First-principles data

r²SCAN predicts that nickel palladium silicide (NiPdSi) in P-62m has a compression modulus of 205 GPa.
As measured, PuBi (Fm-3m) has a bulk modulus of 61 GPa (NaCl type). r²SCAN+rVV10 gives the Pu-Bi compound PuBi in Fm-3m a compression modulus of 52 GPa.
r²SCAN+rVV10 gives barium copper sulfide (Ba2Cu2S3) in C2/m a compression modulus of 50 GPa.
r²SCAN gives magnesium cadmium zinc sulfide (Mg2CdZn2S5) in I-4m2 a compression modulus of 67 GPa.
r²SCAN gives yttrium cobalt indium carbide (Y2Co2In2C) in C2/m a compression modulus of 84 GPa.
r²SCAN predicts that MnTi3O7 in P-1 has a compression modulus of 179 GPa.
r²SCAN+D4 predicts that hexagonal Bi2Ge2Te5 in P-3m1 has a compression modulus of 31 GPa.
LDA gives CdZn3TeSSe2 in Amm2 a compression modulus of 62 GPa.
r²SCAN predicts that La2Ni4Ga5 in Fmmm has a compression modulus of 106 GPa.
r²SCAN predicts that Cu2NiAl in F-43m has a compression modulus of 169 GPa.
r²SCAN+rVV10 predicts that In3 Sb1 Se2 in I4/mmm has a compression modulus of 60 GPa.
Experiment gives HfN (Fm-3m) a bulk modulus of 260 GPa. HSE06 predicts that rock-salt HfN in Fm-3m has a compression modulus of 287 GPa.
r²SCAN predicts that the Ti-Co-Ir compound TiCoIr6 in P4/mmm has a compression modulus of 319 GPa.
r²SCAN predicts that Na2CuV2O4F6·2H2O in P2_1/c has a compression modulus of 49 GPa.
In the lab, La2O3 (P-3m1) shows a bulk modulus of 102 GPa (powder, high-pressure X-ray diffraction). PBEsol predicts that lanthanum oxide (La2O3) in R-3c has a compression modulus of 107 GPa.
PBEsol predicts that the Zr-Ti-Cu compound Zr2TiCu in P4/mmm has a compression modulus of 117 GPa.